{"compound": "YFe2Ge2", "space_group": "I4/mmm", "method": "PBEsol+DMFT", "electronic specific heat coefficient [mJ/(mol K²)]": 20.670, "lab value": "Sommerfeld coefficient 100 mJ/(mol K²) (roughly)"}
{"compound": "hexagonal La(OH)3", "space_group": "P63/m", "method": "r²SCAN", "C_V at 50 K [J/(mol K)]": 17.5, "C_V at 100 K [J/(mol K)]": 49.0, "C_V at 200 K [J/(mol K)]": 93.8, "C_V at 298 K [J/(mol K)]": 116.2, "C_V at 600 K [J/(mol K)]": 139.3, "C_V at 1000 K [J/(mol K)]": 149.1, "lab value": "heat capacity 117.4 J/(mol K) (298.15 K, adiabatic calorimetry)"}
{"compound": "BRh", "space_group": "P-6m2", "method": "r²SCAN", "minimum optical phonon frequency ω_min at the Γ point (imaginary modes negative) [cm^-1]": 402.8, "isotropically averaged linear thermal expansion coefficient (TEC) at 300 K [ppm/K]": 7.359, "basal-plane linear expansion coefficient α_⊥ at 300 K [ppm/K]": 8.797, "linear thermal expansion coefficient parallel to the c axis at 300 K [ppm/K]": 4.483, "average Grüneisen parameter at 300 K": 1.924, "constant-pressure heat capacity at 300 K [J/(mol K)]": 40.46}
{"compound": "O6RhSr3Tb", "space_group": "R-3c", "method": "r²SCAN", "vibrational entropy at 50 K [J/(mol K)]": 16, "vibrational entropy at 100 K [J/(mol K)]": 67, "vibrational entropy at 200 K [J/(mol K)]": 172, "vibrational entropy at 298 K [J/(mol K)]": 255, "vibrational entropy at 600 K [J/(mol K)]": 429, "vibrational entropy at 1000 K [J/(mol K)]": 564}
{"compound": "InSbSe", "space_group": "Cm", "method": "r²SCAN+rVV10", "C_V at 50 K [J/(mol K)]": 34.8, "C_V at 100 K [J/(mol K)]": 57.0, "C_V at 200 K [J/(mol K)]": 69.3, "C_V at 298 K [J/(mol K)]": 72.3, "C_V at 600 K [J/(mol K)]": 74.1, "C_V at 1000 K [J/(mol K)]": 74.7}
{"compound": "Er9Fe10Ge10", "space_group": "Immm", "method": "r²SCAN", "distance to the convex hull [meV atom⁻¹]": 47, "Fermi-level density of states [per eV per atom]": 0.49, "Sommerfeld constant without mass enhancement [mJ/(mol K²)]": 33.3, "crystal density [g cm⁻³]": 9.09, "M_tot (excl. 4f) [μB per formula unit]": 0.00}
{"compound": "Hf27P16", "space_group": "Immm", "method": "r²SCAN", "distance to the convex hull [meV atom⁻¹]": 19, "cohesive energy [eV/atom]": 6.43, "Fermi-level density of states [per eV per atom]": 0.41, "Sommerfeld constant without mass enhancement [mJ/(mol K²)]": 41.3, "crystal density [g cm⁻³]": 11.68, "formation energy per atom including spin-orbit coupling [eV/atom]": -1.176}
{"compound": "Ta0.65Hf0.35O2.325 glass", "method": "r²SCAN+rVV10", "remark": "a learned potential made the glass", "vibrational entropy at 300 K [k_B per atom]": 2.44, "vibrational zero-point energy [meV atom⁻¹]": 70.8}